## CaLiRb₂I₅ in Cmc2₁, orthorhombic
r2SCAN+rVV10 results
unsigned quadrupole coupling constant (QCC) of Ca: 1.34 MHz
highest Ca NQR frequency: 0.276 MHz

## WN in P6₃mc, hexagonal
PET-OMAD-S (machine-learned potential) results
bulk modulus: 312 GPa
measured: WN (P-6m2): bulk modulus 342 GPa (powder, hydrostatic volume compression)

## Sn₃InPt₂Ca₂ in Cm, monoclinic
DFT-r2SCAN results
ħω_p (intraband, unscreened): 4.21 eV
smallest eigenvalue of the unscreened plasma frequency tensor: 3.78 eV
lowest plasmon energy: 13.12 eV
solar-weighted absorptance of an optically thick sample: 44 %
visible transmittance T_vis at a film thickness of 10 nm: 24 %
spectral extent of optical hyperbolicity: 0.00 eV

## amorphous Ca2La2O5 on Si
DFT-r2SCAN results
remark: a learned potential made the glass; this method failed its lab check
gate dielectric density: 4.470 g/cm^3
optical permittivity of the dielectric: 3.623

## VMgRb₂F₆ in Fm3̄m, cubic
r2SCAN+U results
E_hull: 0.0 meV per atom
density: 4.28 g/cm^3

## AlZnRhHf in F4̄3m, cubic
DFT-r2SCAN results
bulk modulus: 162 GPa

## sigma-phase AlNb₂, neutral vacancy on the Al sublattice, 2a site (0, 0, 0), Al-rich conditions
DFT-r2SCAN results
energy of formation with atoms fixed at their unrelaxed positions: 3.72 eV
change in net magnetic moment: 0.0 μB

## RbFeBP₂O₉H in P2₁/c, monoclinic
r2SCAN+U results
theoretical bandgap energy: 3.06 eV

## CrLiNaCl₆ in P312, trigonal
r2SCAN+U results
EFG asymmetry parameter η at the Cr site: 0.00
unsigned quadrupole coupling constant (QCC) of Cr: 7.27 MHz
highest Cr NQR frequency: 3.63 MHz
Vzz at the Cl nucleus: 10.8 ×10²¹ V/m²
EFG asymmetry parameter η at the Cl site: 0.61
unsigned quadrupole coupling constant (QCC) of Cl: 21.4 MHz

## TiAgF₅ in Immm, orthorhombic
r2SCAN shifted to the HSE06 gap results
refractive index na at 589 nm: 1.58
nb(589 nm): 1.78
c-axis refractive index at 589 nm: 1.71

## pyrite-type ZnS₂, temperature: 300
Boltzmann equation in the hybrid HSE06 results
average κL at 300 K (HSE06, BTE): 2.86 W/mK
phonon thermal conductivity κph at 300 K in the direction of poorest heat conduction, calculated with HSE06: 2.90 W/mK
ratio of largest to smallest principal lattice thermal conductivity at 300 K from the phonon Boltzmann equation at the HSE06 level: 1.00
mean ratio of phonon linewidth to phonon frequency at 300 K from the Boltzmann equation with HSE06 force constants: 5.70 %
wave-like tunneling fraction of κL at 300 K from the Boltzmann transport equation with HSE06: 9.00 %

## In₃Te₄ in R3̄m, rhombohedral, Zn dopant on an In site (site 1 of 2), 1/12 substitution
r2SCAN+D3(BJ) results
ΔE_sub: 0.42 eV

## hexagonal InN(112̄0)/rock-salt LiH(100) stack
r2SCAN+rVV10 with HSE06 band edges results
barrier height for holes going from InN to LiH: 0.199 eV
barrier height for electrons going from LiH to InN: -3.08 eV

## FeMn₃Pt₄ in I4/mmm, tetragonal, at the lattice parameters of Ni₄Mn₃Fe
r2SCAN-L results
net magnetic moment μ: 1.62 Bohr magnetons per atom

## BeMn₃Nb₂ in R3̄m, rhombohedral, (011̄5) facet, spin polarization neglected
DFT-PBEsol results
surface energy γ: 3.13 J/m2

## Cu4CoS4 in I-42m
DFT-r2SCAN results
plasma energy: 0.52 eV
rms Fermi velocity ⟨v_F²⟩^(1/2): 1.30 ×10⁵ m/s
product of resistivity and mean free path: 255 ×10⁻¹⁶ Ω m²
ωp,min: 0.48 eV
max. plasma freq.: 0.58 eV
ρ × λ (best axis): 200 ×10⁻¹⁶ Ω m²

## PdCuSbS₃ in P2₁2₁2₁, orthorhombic, vacancy on the Cu sublattice, in the growth environment that most promotes this defect
r2SCAN with HSE06 band edges results
formation energy E_f of the defect with charge 0 for a Fermi level at the top of the valence band: 0.93 eV
formation energy E_f of the defect with charge -1 for a Fermi level at the top of the valence band: 0.95 eV

## α-CoI₂
PBE0 results
cell length a: 4.061 Å
cell length c: 7.424 Å
measured: a = 3.97 Å (CdI2 type)

## K2MgH4 in I4/mmm, Na on K's site
r2SCAN with HSE06 band edges results
number of unpaired electrons in the +2 charge state: 0.00
number of unpaired electrons in the 0 charge state: 0.00
number of unpaired electrons in the -1 charge state: 1

## GaCo₂Sr₂C in Immm, orthorhombic
DFT-r2SCAN results
Vzz at the C nucleus: -3.67 ×10²¹ V/m²
EFG asymmetry parameter η at the C site: 0.03

## PdK₂P₂ in Cmcm, orthorhombic, n-type conduction
r2SCAN + SOC results
remark: The undoped crystal's own electrons and holes change the coefficient by 10 μV/K or more up to 10¹⁹ per cm³ at 900 K, and the second set's often at heavier doping and lower temperature too. Those values hang on the gap, and on giving electrons and holes the same relaxation time. r2SCAN usually makes a gap too narrow. HSE06 gives these bands a gap of 1.77 eV
maximum power factor divided by relaxation time at 300 K: 23 ×10¹⁰ W/(m K² s)
maximum power factor divided by relaxation time at 600 K: 46 ×10¹⁰ W/(m K² s)
maximum power factor divided by relaxation time at 900 K: 59 ×10¹⁰ W/(m K² s)

## K₂BrClF₈ in Immm, orthorhombic
DFT-r2SCAN results
Bader partial charge averaged over K sites: 0.93 e
Bader partial charge averaged over Br sites: 1.52 e
Bader partial charge averaged over Cl sites: 1.23 e
Bader partial charge averaged over F sites: -0.58 e

## Zr₃Sr₅F₂₂ in P2₁2₁2, orthorhombic, (010) facet, top layer F (out of 4 F), then SrZrF, 3 F (out of 4 F), 5 F, F, Sr₃Zr, F, 5 F, 4 F, SrZrF, SrZrF, 4 F and 5 F, from the bulk band edges
DFT-r2SCAN results
surface IP: 9.08 eV

## AuCo₂S₄ in Fd3̄m, cubic
DFT-r2SCAN results
shear modulus G: 37.7 GPa
elastic modulus: 103 GPa
transverse contraction ratio: 0.36
density: 6.52 g/cm^3
hydrostatic bulk modulus: 123 GPa
A^U: 0.01